Copper's atomic electron affinity is 1.24 eV.

What is the atomic electron affinity of zinc? It is zero or negative, since the atom doesn't bind an extra electron.

For gallium, the atomic electron affinity is 0.30 eV.

The measured atomic electron affinity of germanium is 1.23 eV.